Crystal	Space group	System	expt.	Method	Remark	Result
orthorhombic V3W3B4	Amm2, #38	-	-	r²SCAN	-	lightness in the CIE L*a*b* color space 80; a* coordinate in CIELAB color space -1; CIELAB b* 6; CIELAB chroma 6
monoclinic Mn2Pd3Au2	C2/m, #12	-	-	r²SCAN	-	Mn-projected spin moment magnitude from a calculation with spin-orbit coupling 4.19 Bohr magnetons
rhombohedral SnNb2O6	R3m, #160	-	-	r²SCAN	-	slope of Eg versus pressure -54.7 meV/GPa; theoretical V(dE_g/dV) 3.37 eV; theoretical derivative of the smallest direct gap with respect to ln V 3.17 eV; bulk modulus 61.6 GPa
Li4Sn	R-3m	(0001) surface	-	r²SCAN	-	electron work function 2.3 eV
monoclinic AlHfTi2N4	P2/m, #10	-	-	PET-OMat-S (machine-learned potential)	-	volume 10 A^3/atom
amorphous zirconium hafnium barium oxynitride (Hf/(Zr+Hf+Ba) = 0.38, Ba/(Zr+Hf+Ba) = 0.08, N/(N+O) = 0.25)	-	-	-	r2SCAN+rVV10	a learned potential made the glass; this method failed its lab check; its conductivities tend to be low	Allen–Feldman κ at 100 K 0.405 W m⁻¹ K⁻¹; Allen–Feldman κ at 150 K 0.557 W m⁻¹ K⁻¹; Allen–Feldman κ at 200 K 0.670 W m⁻¹ K⁻¹; Allen–Feldman κ at 250 K 0.750 W m⁻¹ K⁻¹; Allen–Feldman κ at 400 K 0.877 W m⁻¹ K⁻¹; Allen–Feldman κ at 500 K 0.916 W m⁻¹ K⁻¹
half-Heusler TiPdSn	F-43m	-	-	GGA-PBEsol	-	B0 134 GPa
BeSe (110) (F-43m) deposited on InGaN2 (010) (Pmc21) [wurtzite (10-10)]	-	-	-	r2SCAN+rVV10	-	separation work 1.08 J m⁻²; minimum atom–atom distance between film and substrate 1.58 angstrom; interfacial dipole 0.922 eV
La2Ni3PdSn4	P-4m2	-	-	r²SCAN	-	interband imaginary permittivity ε″ at 0.5 eV 58; interband imaginary permittivity ε″ at 0.75 eV 31; interband imaginary permittivity ε″ at 1 eV 24; interband imaginary permittivity ε″ at 1.25 eV 17; interband imaginary permittivity ε″ at 1.5 eV 15; interband imaginary permittivity ε″ at 2 eV 14
monoclinic In4Ga3Sb7	Cm, #8	Zn atom occupying an In lattice site (site 1 of 4), sublattice concentration 1/12	-	GGA-PBEsol	-	ΔE_sub 0.2 eV
monoclinic Ca2InNbO6	P21/c, #14	600 K	-	r²SCAN	-	3rd-order/2nd-order force ratio in percent for thermal displacements with classical statistics 22; four-phonon percentage of the total scattering rate of heat-carrying phonons 17; percentage of κ_lat carried by phonon coherences 33
orthorhombic Ba3Ag2Sn9	Immm, #71	-	-	r²SCAN	-	Fermi-level DOS projected onto Ba 5d orbitals (per eV per Ba atom) 0.18; Fermi-level DOS projected onto Ag 4d orbitals (per eV per Ag atom) 0.041; Fermi-level DOS projected onto Sn 5s orbitals (per eV per Sn atom) 0.038; Fermi-level DOS projected onto Sn 5p orbitals (per eV per Sn atom) 0.24
hexagonal Sc3RhPt2Ga3	P-62m, #189	-	-	r²SCAN	-	bare Drude plasma energy 3.28 eV; energy of the lowest-lying plasmon 14.57 eV; solar absorptance of an opaque sample 46 %; luminous transmittance T_lum for a 10 nm thin film 23 %; width of the hyperbolic region 0.00 eV; mean imaginary part of the interband dielectric function from 800 to 2500 nm 32
monoclinic Rb2KMoO4	C2, #5	-	-	r2SCAN+U shifted to the HSE06 gap	-	theoretical blueshift of the absorption onset from the bandgap 0.61 eV; direct absorption edge (α = 10 μm⁻¹) 5.18 eV; 589 nm absorption coefficient due to k-conserving transitions 0.091 per μm; ideal solar cell efficiency for a 0.5 μm thick absorber with direct absorption only 9.9 %
hexagonal PtIr3Ge2	P-6m2, #187	-	-	WC	doubtful: it includes the strain energy of another functional's geometry	formation energy per atom -0.1 eV per atom
RbZn(HSeO3)2Cl	P2/c	interstitial Cl	-	HSE	-	ε(+1/0) − Ev 1.92 eV; Ec − ε(+1/0) 3.98 eV; ε(0/−1) − Ev 1.94 eV; Ec − ε(0/−1) 3.96 eV
Si2BAs	I-42d	(001) surface, ending in BAs over 2 Si, from the bulk band edges	-	r²SCAN	-	valence band maximum below the vacuum level 5.1 eV
tetragonal TaMo2Ga2B4(001) surface	P42/mmc, #131	-	-	r²SCAN	-	surface energy 1.4 J m⁻²
Cs2AlCl5	P4/mmm	-	-	GGA-PBEsol	-	second-order elastic constant C33 43.69 GPa; second-order elastic constant C44 9.29 GPa; VRH Poisson's ratio 0.235; aggregate compressional wave velocity VP 2.839 km/s; aggregate shear-wave velocity VS 1.671 km/s; Debye temperature derived from elastic moduli 173.2 K
triclinic ZnAl2Se3S	P1, #1	-	-	r²SCAN	-	ν of the strongest IR band 332 cm^-1; integrated intensity of the strongest infrared absorption band 506 km/mol; infrared intensity sum 2354 km/mol; highest longitudinal-optic (LO) polar mode frequency 458 cm^-1
Nb3S4	P63/m	-	-	r²SCAN	-	D_calc 4.95 g/cc; cohesive energy 5.73 eV per atom; DOS(EF) 0.467 per eV per atom
monoclinic Sc6SiP2S3	C2/m, #12	-	-	r²SCAN	-	bare Drude plasma energy 4.33 eV; minimum unscreened ħω_p over polarizations 4.13 eV; energy of the lowest-lying plasmon 18.27 eV; solar absorptance of an opaque sample 58 %; luminous transmittance T_lum for a 10 nm thin film 43 %; width of the hyperbolic region 0.00 eV
tetragonal CaInP	P4/nmm, #129	-	-	r2SCAN+rVV10	-	net spin moment 0.0 μB per atom
rhombohedral Hf3CrCo8	R3m, #160	-	-	r²SCAN	-	EFG Vzz (Cr) 0.37 ×10²¹ V/m²; quadrupole asymmetry parameter for chromium 0.00; magnitude of e²qQ/h at the Cr site 1.35 MHz; max. NQR freq. (Cr) 0.674 MHz
monoclinic K3H5P4O14(100) surface	C2/c, #15	terminated by half a layer of H, with O beneath	-	r²SCAN	-	surface energy 0.2 J m⁻²
cubic ordered W0.75Mo0.25(110) surface	Fm-3m, #225	-	-	r²SCAN	-	surface energy 3.4 J m⁻²
cubic ordered W0.0625Mo0.9375	Pm-3m, #221	-	-	r²SCAN	-	B0 276 GPa
rhombohedral Tb2CTe(10-17) surface	R-3m, #166	-	-	r²SCAN	-	surface energy 0.8 J m⁻²
tetragonal Ba2HfO2S2	I4/mmm, #139	300 K	-	r²SCAN	-	Λ_median of heat-carrying phonons 8.0 nm; median vg of heat-carrying phonons 2.2 km/s; median relaxation time τ of the heat carriers 4.4 ps
Ba2CaAs2	P21/c	-	-	r2SCAN+rVV10	-	distance to the convex hull 4 meV/atom; cohesive energy 3.94 eV per atom; D_calc 4.39 g/cc
alpha-MgH2	P42/mnm, #136	-	volume = 10.27 Å³/atom (diffraction)	PET-OMATPES (a learned potential that was trained on r2SCAN), at its own relaxed structure and not DFT's	-	volume 10 A^3/atom
trigonal TaPt2SSe5	P3m1, #156	neutral Se vacancy (site 5 of 5), 36-site supercell, all Δμ = 0 relative to the elemental phases	-	r2SCAN+SOC	doubtful: it includes the strain energy of another functional's geometry	formation energy E_f 1.8 eV